DFT results

TaCu2S4 (space group I-42m, no. 121) by r2SCAN+rVV10 (remark: the magnetic order is undecided) => max. atomic moment 0.15 μB, saturation magnetization 0.00 T, absolute value of the spin polarization at E_F 0.0 %, energy of the lowest non-ferromagnetic order relative to the ferromagnetic state -4 meV per magnetic atom
SrMnAsF (space group P4/nmm), double counting: following, kelvin: 600 by PBEsol+DMFT at 600 K => DMFT magnetic-ion character of the band-edge states (lesser of the two edge values, 0 if there is no gap or a broad band defines it) 20 %
BeB2Se4 (space group I-4, no. 82) by r2SCAN => bulk elastic modulus 79 GPa
zinc blende ZnO, uniaxial strain ε = -1.5% along [111] by PBEsol => atomic volume 11.7 Å3/atom [lab value: unstrained ZnO (P63mc): volume 11.90 Å³/atom (293 K, diffraction)]
(11-20) Ga3AsSb2 surface (space group P3m1, no. 156), 4.2 Å thick film by PBEsol => calculated band-gap energy 1.11 eV
lithium hexafluorobismuthate (space group R-3, no. 148) by r2SCAN+rVV10 => calculated density 5.45 g/cm³, decomposition energy ΔE_d (compound minus competing phases) -107 meV per atom, crystal binding energy relative to isolated atoms 3.58 eV per atom
wurtzite ZnTe (space group P63mc), -2.4% biaxial strain in the (0001) plane by PBEsol => atomic volume 27.0 Å3/atom [lab value: unstrained ZnTe (P63mc): volume 27.59 Å³/atom (diffraction)]
TaAgTl2Te4 (space group I-42m, no. 121) by r2SCAN+rVV10 => calculated density 7.93 g/cm³, decomposition energy ΔE_d (compound minus competing phases) 27 meV per atom, crystal binding energy relative to isolated atoms 3.58 eV per atom
Sr2UO4S (space group R-3m), temperature: 300 by Boltzmann equation in PET-OMat, on a structure that the potential relaxed and DFT didn't => direction-averaged lattice thermal conductivity at room temperature from the phonon BTE with a machine-learning interatomic potential 2.87 W/m-K, κ_ph at room temperature along the most thermally conductive direction, from the BTE using a machine learning potential (MLP) 2.95 W/m-K, LTC in the most thermally resistive direction at room temperature from the phonon Boltzmann equation with MLIP force constants 2.71 W/m-K, ratio of maximum to minimum directional lattice thermal conductivity at room temperature from the Boltzmann transport equation with a machine learning interatomic potential 1.09, mean lattice contribution to the thermal conductivity at room temperature with all elements monoisotopic (Boltzmann equation, machine-learnt potential) 2.88 W/m-K, avg. phonon linewidth/frequency (300 K, BTE, ML potential) 3.6 %
TiScMnO4 (space group C2/m, no. 12) by r2SCAN+U+rVV10 => atomic volume 11.9 Å3/atom
SnGe (space group P4/nmm, no. 129), As-for-Ge substitution, 1 out of 16 by r2SCAN => mean density of states in a window of roughly ±0.4 eV centred on E_F 0.508 states/eV per atom
GaIn3Se3S (space group P3m1, no. 156), ε_biax = +3% in the (0001) plane, all other strains zero by r2SCAN+rVV10 => m_e* 0.11 m₀
SnPdCe (space group Pnma, no. 62) by r2SCAN => bulk elastic modulus 82 GPa
NiLi2Ge3 (space group P63/mmc, no. 194), wavelength: 155, thickness: 10 by r2SCAN => lowest plasma energy E_p over electric-field directions 3.84 eV, ω_p,mid/ω_p,max (principal values) 1, 155 nm reflectivity 54 %, plasmonic FOM (−Re ε/Im ε) at 155 nm 0.94, L* value 84, CIE a* 0.00
AlSc2Si3 (space group Amm2, no. 38), wavelength: 633, thickness: 10 by PBEsol => spectrally averaged (700–1350 nm) volume-normalised absorption of a small nanosphere in water 4.6 μm² per μm³, average interband ε_2 from 800 to 2500 nm 38.2
Cu7LaO12 (space group Im-3, no. 204) by r2SCAN => calculated density 6.65 g/cm³, decomposition energy ΔE_d (compound minus competing phases) 4 meV per atom, crystal binding energy relative to isolated atoms 4.30 eV per atom